Computed values

Gd2CI (space group #194); r²SCAN, quasi-harmonic to first order, at constant pressure, with the electrons' part, if any; C_p(300 K) from r2SCAN: 95.6 J/(mol K)
LaIrGe2Si (space group #107); DFT (r2SCAN); hull distance: 21 meV/atom; atomisation energy per atom: 5.49 eV atom⁻¹; electronic DOS g(E_F): 0.30 per eV per atom; Sommerfeld constant without mass enhancement: 3.55 mJ/(mol K²); crystallographic density D_x: 8.66 g/cm³; formation energy E_f calculated with spin–orbit coupling (SOC): -0.792 eV atom⁻¹
CuAlTeS (space group #24); DFT (r2SCAN); isochoric heat capacity C_V at T = 50 K: 30.0 J/(mol K); isochoric heat capacity C_V at T = 100 K: 57.2 J/(mol K); isochoric heat capacity C_V at T = 200 K: 82.4 J/(mol K); isochoric heat capacity C_V at T = 298 K: 90.8 J/(mol K); isochoric heat capacity C_V at T = 600 K: 97.2 J/(mol K); isochoric heat capacity C_V at T = 1000 K: 98.8 J/(mol K)
Sc2HfCuAu2Zn3 (space group Amm2); DFT (r2SCAN); hull distance: 17 meV/atom; atomisation energy per atom: 3.80 eV atom⁻¹; electronic DOS g(E_F): 0.64 per eV per atom; Sommerfeld constant without mass enhancement: 13.50 mJ/(mol K²); crystallographic density D_x: 9.85 g/cm³; formation energy E_f calculated with spin–orbit coupling (SOC): -0.542 eV atom⁻¹
Ba4Co (space group Fdd2); PBEsol+DMFT; γ: 17.035 mJ/(mol K²)
Hf2RhPt (space group #26); DFT (r2SCAN); hull distance: 30 meV/atom; atomisation energy per atom: 7.02 eV atom⁻¹; electronic DOS g(E_F): 0.75 per eV per atom; Sommerfeld constant without mass enhancement: 7.08 mJ/(mol K²); crystallographic density D_x: 14.95 g/cm³; formation energy E_f calculated with spin–orbit coupling (SOC): -1.055 eV atom⁻¹
ZrTi2Al5 (space group I4/mmm); DFT (r2SCAN); hull distance: 7 meV/atom; atomisation energy per atom: 4.64 eV atom⁻¹; electronic DOS g(E_F): 0.52 per eV per atom; Sommerfeld constant without mass enhancement: 9.76 mJ/(mol K²); crystallographic density D_x: 4.02 g/cm³
EuHBr (space group #129); DFT (r2SCAN); lattice vibrational entropy at 50 K: 16.5 J/(mol K); lattice vibrational entropy at 100 K: 42.0 J/(mol K); lattice vibrational entropy at 200 K: 74.1 J/(mol K); lattice vibrational entropy at 298 K: 95.1 J/(mol K); lattice vibrational entropy at 600 K: 138.6 J/(mol K); lattice vibrational entropy at 1000 K: 174.0 J/(mol K)
ZnBeSi2N4 (space group #7); r²SCAN, harmonic, at constant volume; constant-volume heat capacity at 298 K (r2SCAN, harmonic approximation): 114.4 J/(mol K)
amorphous Al70Hf30 oxynitride with 32% N; r²SCAN+rVV10 (remark: a learned potential made the glass); vibrational entropy at 300 K: 1.84 k_B per atom; zero-point energy: 84.0 meV/atom
Sr6Si5N2 (space group Pmmn); DFT (r2SCAN); hull distance: 47 meV/atom; atomisation energy per atom: 4.10 eV atom⁻¹; electronic DOS g(E_F): 0.13 per eV per atom; Sommerfeld constant without mass enhancement: 4.0 mJ/(mol K²); crystallographic density D_x: 3.60 g/cm³
NbFeRuSn (space group #216); DFT (r2SCAN); hull distance: 74 meV/atom; atomisation energy per atom: 5.34 eV atom⁻¹; electronic DOS g(E_F): 0.32 per eV per atom; Sommerfeld constant without mass enhancement: 3.08 mJ/(mol K²); crystallographic density D_x: 9.79 g/cm³; formation energy E_f calculated with spin–orbit coupling (SOC): -0.177 eV atom⁻¹
Y2Pd3AuGa4 (space group P-4m2); DFT (r2SCAN); hull distance: 49 meV/atom; atomisation energy per atom: 4.32 eV atom⁻¹; electronic DOS g(E_F): 0.54 per eV per atom; Sommerfeld constant without mass enhancement: 12.8 mJ/(mol K²); crystallographic density D_x: 8.67 g/cm³; formation energy E_f calculated with spin–orbit coupling (SOC): -0.794 eV atom⁻¹
amorphous Hf53Y47 oxynitride with 22% N; r²SCAN+rVV10 (remark: a learned potential made the glass); vibrational entropy at 300 K: 2.56 k_B per atom; zero-point energy: 63.2 meV/atom
SrBiAuSe3 (space group #11); r²SCAN+rVV10; hull distance: 68 meV/atom; atomisation energy per atom: 3.66 eV atom⁻¹; electronic DOS g(E_F): 0.08 per eV per atom; Sommerfeld constant without mass enhancement: 1.14 mJ/(mol K²); crystallographic density D_x: 7.79 g/cm³; formation energy E_f calculated with spin–orbit coupling (SOC): -0.883 eV atom⁻¹
(10-10) Sc6MoAs2 surface (space group #189), 6.3 Å thick film; PBEsol+DMFT; γ: 9.900 mJ/(mol K²)
IrCo (space group P-3m1), (10-11) surface, 4.4 Å film; PBEsol+DMFT; γ: 38.14 mJ/(mol K²)
Ti2FePdPt2Al2 (space group #115); DFT (r2SCAN); hull distance: 0.0 meV/atom; atomisation energy per atom: 5.45 eV atom⁻¹; electronic DOS g(E_F): 0.49 per eV per atom; Sommerfeld constant without mass enhancement: 9.28 mJ/(mol K²); crystallographic density D_x: 10.05 g/cm³; formation energy E_f calculated with spin–orbit coupling (SOC): -0.856 eV atom⁻¹
Y3Ir3In2Sn (space group Amm2); DFT (r2SCAN); hull distance: 2 meV/atom; atomisation energy per atom: 5.48 eV atom⁻¹; electronic DOS g(E_F): 0.64 per eV per atom; Sommerfeld constant without mass enhancement: 13.59 mJ/(mol K²); crystallographic density D_x: 10.37 g/cm³; formation energy E_f calculated with spin–orbit coupling (SOC): -0.823 eV atom⁻¹
Na2Er2O(BO3)2 (space group P21/c); DFT (r2SCAN); isochoric heat capacity C_V at T = 50 K: 38 J/(mol K); isochoric heat capacity C_V at T = 100 K: 107 J/(mol K); isochoric heat capacity C_V at T = 200 K: 186 J/(mol K); isochoric heat capacity C_V at T = 298 K: 228 J/(mol K); isochoric heat capacity C_V at T = 600 K: 285 J/(mol K); isochoric heat capacity C_V at T = 1000 K: 308 J/(mol K)
MgVRuRh (space group #216); DFT (r2SCAN); hull distance: 55 meV/atom; atomisation energy per atom: 4.93 eV atom⁻¹; electronic DOS g(E_F): 0.07 per eV per atom; Sommerfeld constant without mass enhancement: 0.72 mJ/(mol K²); crystallographic density D_x: 8.42 g/cm³
Rb2PdTe2 (space group Immm); r²SCAN+rVV10; isochoric heat capacity C_V at T = 50 K: 73.5 J/(mol K); isochoric heat capacity C_V at T = 100 K: 105.0 J/(mol K); isochoric heat capacity C_V at T = 200 K: 119.0 J/(mol K); isochoric heat capacity C_V at T = 298 K: 122.0 J/(mol K); isochoric heat capacity C_V at T = 600 K: 124.0 J/(mol K); isochoric heat capacity C_V at T = 1000 K: 124.5 J/(mol K)
Nb4Mo2Co7 (space group R3m), +1.2% biaxial strain in the (0001) plane; PBEsol+DMFT; γ: 44.11 mJ/(mol K²)
SrCuAg (space group #187); DFT (r2SCAN); hull distance: 62 meV/atom; atomisation energy per atom: 2.99 eV atom⁻¹; electronic DOS g(E_F): 0.36 per eV per atom; Sommerfeld constant without mass enhancement: 2.52 mJ/(mol K²); crystallographic density D_x: 5.88 g/cm³
WRu2Ni (space group #123); PBEsol+DMFT; γ: 6.572 mJ/(mol K²)
Ta2Cr2AlC3 (space group #194), ε_biax = +1% in the (0001) plane; PBEsol+DMFT; γ: 19.904 mJ/(mol K²)
TiCrGaC (space group P-3m1); DFT (r2SCAN); hull distance: 91 meV/atom; atomisation energy per atom: 5.12 eV atom⁻¹; electronic DOS g(E_F): 0.37 per eV per atom; Sommerfeld constant without mass enhancement: 3.48 mJ/(mol K²); crystallographic density D_x: 5.86 g/cm³
MgLaPd2Ge2 (space group P-3m1), (10-10) surface, 7.5 Å film; PBEsol+DMFT; γ: 7.248 mJ/(mol K²)
Ba3ZnAl4 (space group #186); r²SCAN, harmonic, at constant volume; constant-volume heat capacity at 298 K (r2SCAN, harmonic approximation): 189.6 J/(mol K)
CoIr3 (space group #221); PBEsol+DMFT; γ: 16.864 mJ/(mol K²)
Fe5Al2 (space group #166); DFT (r2SCAN); hull distance: 17 meV/atom; atomisation energy per atom: 4.55 eV atom⁻¹; electronic DOS g(E_F): 0.73 per eV per atom; Sommerfeld constant without mass enhancement: 12.11 mJ/(mol K²); crystallographic density D_x: 6.49 g/cm³
InTe (space group R3m); r²SCAN+rVV10; isochoric heat capacity C_V at T = 50 K: 25.8 J/(mol K); isochoric heat capacity C_V at T = 100 K: 40.0 J/(mol K); isochoric heat capacity C_V at T = 200 K: 47.0 J/(mol K); isochoric heat capacity C_V at T = 298 K: 48.6 J/(mol K); isochoric heat capacity C_V at T = 600 K: 49.6 J/(mol K); isochoric heat capacity C_V at T = 1000 K: 49.8 J/(mol K) [measured: InTe (I4/mcm): heat capacity 50.68 J/(mol K) (298.15 K, adiabatic calorimetry)]